First-principles data

We ran PET-OMat-S (machine-learned potential) on rhombohedral Al4C3 (R-3m) (+0.75% uniaxial strain along [0001]) and found that its strain energy is 0.643 meV/atom and its uniaxial stress (tension positive) is 2.444 GPa.
We ran WC on InP and found that its calculated VBM–CBM gap is 0.53 eV. When it is measured, the band gap is 1.35 eV (300 K).
When Na₃Cl₂Br (P6̄m2) is calculated with DFT-PBEsol, the static εr is 6.6.
We ran r²SCAN+rVV10 on K₃As₂Br₉ (P3̄m1) and found that its average volume per atom is 31.5 Å3/atom.
When wurtzite ZnS (P63mc) (+1.6% uniaxial strain along [0001]) is calculated with SevenNet-0 (machine-learned potential), the strain energy is 1.592 meV/atom and the uniaxial stress (tension positive) is 1.590 GPa.
We ran DFT (LDA) on a two-dimensional crystal of 3R-MoTe₂ (4 layers) and found that its energy of cleavage is 0.24 J m-2.
When KCl is calculated with DFT (LDA), the VRH shear modulus G is 11.78 GPa, the polycrystalline Young's modulus (Hill) is 30.46 GPa, the C11 is 59.79 GPa, the C12 is 6.81 GPa, the C44 is 6.37 GPa and the Voigt-Reuss-Hill Poisson ratio ν_VRH is 0.292. When it is measured, the shear modulus is 10 GPa (cubic, polycrystal, 293 K), the Young's modulus is 25 GPa (cubic, 293 K, polycrystal average from single-crystal data), the C11 is 39.8 GPa (rock-salt, single crystal, 293 K), the C12 is 6.6 GPa (single crystal, 300 K), the C44 is 6.2 GPa (rock-salt, single crystal, 293 K) and the Poisson's ratio is 0.29 (rocksalt).
When CuAu-ordered GaAlAs₂ is calculated with DFT-r2SCAN, the density is 4.48 g/cm^3, the signed distance to the hull of all other phases (positive above) is 4 meV/atom and the atomization energy per atom is 3.58 eV per atom.
We ran r²SCAN, of the electrons alone, at long wavelengths on Sn₃SeS₂ (P2₁3) and found that its index of refraction (n) is 3.187 and its optical birefringence is 0.000.
We ran r²SCAN+U on MnV₂O₅ (C2/c) and found that its average volume per atom is 11.6 Å3/atom.
We ran DFT-r2SCAN on EuPdGaSn (Cmc2₁) and found that its magnetization M is 1.75 μB/atom.
We ran DFT-r2SCAN on NaLiSr2F6 (Fm-3m) and found that its magnetization M is 0.00 μB/atom.